Calculated properties

Calculations on TaCu2 (space group P6/mmm) with EAM (force field) yield a cell volume per atom of 13.7 Å³/atom.
Calculations on Sc2HfN3 (space group P-3m1) with DFT-HSE06 yield a cell volume per atom of 11.4 Å³/atom.
Calculations on KGaSi (space group P-6m2) with GAM yield a cell volume per atom of 28.2 Å³/atom.
With DFT-r2SCAN, we obtain for NbAu6Ag (space group C2/m) a cell volume per atom of 17.5 Å³/atom.
With DFT-r2SCAN, we obtain for tetragonal Ti5Co4Ni (space group P4/mmm) a cell volume per atom of 13.4 Å³/atom.
Calculations on triclinic RbAlBr6 (space group P1) with mBEEF yield a cell volume per atom of 40.6 Å³/atom.
Calculations on tetragonal Sr2Zn4GeSi3 (space group P-4m2) ((001) plane strained biaxially by +1%) with DFT-r2SCAN yield a cell volume per atom of 19.7 Å³/atom.
With r2SCAN+U, we obtain for triclinic Na3VSi4O11·H2O (space group P-1) a cell volume per atom of 11.8 Å³/atom. Measurements on it find a volume of 11.95 Å³/atom (diffraction).
With DFT-r2SCAN, we obtain for orthorhombic Ba6MgPd (space group Amm2) a cell volume per atom of 52.5 Å³/atom.
Calculations on tetragonal Ir4Ga3Si (space group P4/mmm) with PET-OMat-S (machine-learned potential) yield a cell volume per atom of 14.2 Å³/atom.
Calculations on K2TeF6 (space group P42/mnm) with DFT-r2SCAN yield a cell volume per atom of 20.1 Å³/atom.
With DFT-r2SCAN, we obtain for monoclinic Ba6SeS4 (space group C2/m) a cell volume per atom of 37.0 Å³/atom.
With MS0, we obtain for rhombohedral Zr2AlN (space group R-3m) a cell volume per atom of 16.4 Å³/atom.
With vdW-DF3-opt2, we obtain for monoclinic Si3GeS4 (space group Cm) a cell volume per atom of 22.4 Å³/atom.
Calculations on hexagonal SrNiP (space group P-6m2) with DFT-PBEsol yield a cell volume per atom of 19.3 Å³/atom.
With DFT-PBEsol, we obtain for triclinic gallium antimonate (space group P1) a cell volume per atom of 12.6 Å³/atom.
Calculations on tetragonal NbSi2C3 (space group I-4m2) with SevenNet-l3i5 (machine-learned potential) yield a cell volume per atom of 11.6 Å³/atom.
With DFT (LDA), we obtain for MgTe (space group F-43m) a cell volume per atom of 32.3 Å³/atom. Experimentally, MgTe (P63mc) has a volume of 32.42 Å³/atom (diffraction).
With DFT-r2SCAN, we obtain for orthorhombic La3Zn3Al2 (space group Cmcm) a cell volume per atom of 24.1 Å³/atom.
With DFT-r2SCAN, we obtain for tetragonal Co2NiRh5 (space group I4/mmm) a cell volume per atom of 13.0 Å³/atom.
With r2SCAN+rVV10, we obtain for YAtCl2 (space group C2/m) a cell volume per atom of 35.2 Å³/atom.
Calculations on Nb2CAs MAX phase with LAK yield a cell volume per atom of 14.7 Å³/atom.
Calculations on tetragonal MoMn2PtN (space group P4/mmm) with DFT-r2SCAN yield a cell volume per atom of 12.9 Å³/atom.
Calculations on Ni4GaSn (space group Pmc21) with DFT-r2SCAN yield a cell volume per atom of 12.5 Å³/atom.
With DFT-r2SCAN, we obtain for orthorhombic Hf2Rh5As (space group Pbam) a cell volume per atom of 15.1 Å³/atom.
With r2SCAN+rVV10, we obtain for monoclinic C6H8CuIN2 (space group P21/c) a cell volume per atom of 10.8 Å³/atom. In the lab, it shows a volume of 12.03 Å³/atom (293 K, diffraction).
With DFT-r2SCAN, we obtain for SrGeO3 (space group P-1) a cell volume per atom of 15.1 Å³/atom. Experimentally, it has a volume of 15.06 Å³/atom (diffraction).
Calculations on cubic Ti2Co3RuIn2 (space group Pn-3m) with DFT-r2SCAN yield a cell volume per atom of 14.4 Å³/atom.
With DFT-r2SCAN, we obtain for CaZnGe (space group Pnma) a cell volume per atom of 20.3 Å³/atom.
Calculations on hexagonal scandium polonide (space group P63/mmc) with DFT-r2SCAN yield a cell volume per atom of 28.2 Å³/atom. Experimentally, it has a volume of 26.50 Å³/atom (diffraction).
Calculations on trigonal Co3Zn2Sn (space group P-3m1) with DFT-r2SCAN yield a cell volume per atom of 12.5 Å³/atom.
With r2SCAN+U, we obtain for rhombohedral NiPdO3 (space group R-3) a cell volume per atom of 10.3 Å³/atom.